Computed values

MnPSe3 (space group R-3, No. 148) | vdW-DF2 | Mn spin magnetic moment ms 4.27 μB; vs lab value: ordered moment = 4.67 μB (for Mn, give or take 0.15, at 15 K, by neutron total scattering, on a powder)
vuorelainenite (MnV2O4) | r²SCAN+D3 (remark: D3 may have made this false) | Mn spin magnetic moment ms 3.86 μB | V spin magnetic moment ms 1.51 μB; vs lab value: ordered moment = 4.2 μB (for Mn, roughly, at 5 K, by neutron diffraction, on a powder), ordered moment = 1.3 μB (for V, roughly, at 5 K, by neutron diffraction, on a powder)
Heusler Ru2MnGa | HSE06+D3 | Mn spin magnetic moment ms 3.49 μB
B1 MnO | r²SCAN+rVV10 | Mn spin magnetic moment ms 4.16 μB; vs lab value: ordered moment = 4.58 μB (for Mn)